[a hybrid's calculation of manganese's light (HSE06 ΔSCF on r²SCAN+U's structure, scaled to measurement)] dolomite-type MgSn(BO3)2: photon energy of Mn(II) emission = 1.93 eV